Computed values

## BaSr₃O₄ (Pm-3m)
LDA results
mean linear expansion coefficient α at 300 K: 12.40 10⁻⁶/K
Grüneisen parameter at 300 K: 1.688
Cp at 300 K: 185.20 J/(mol K)
S(298.15 K): 239.68 J/(mol K)

## B1 InP
PET-OMAD-S (machine-learned potential) results
mean linear expansion coefficient α at 300 K: 15.54 10⁻⁶/K
Grüneisen parameter at 300 K: 1.923
Cp at 300 K: 48.96 J/(mol K)
S(298.15 K): 74.72 J/(mol K)
experimental value: InP (F-43m): linear thermal expansion coefficient = 4.6 10⁻⁶/K (300 K), Grüneisen parameter = 0.6 (high-temperature value, thermal expansion), standard entropy = 62.1 J/(mol K) (298.15 K, adiabatic calorimetry); InP (zincblende, F-43m): heat capacity = 45.2 J/(mol K) (300 K, labelled c_v)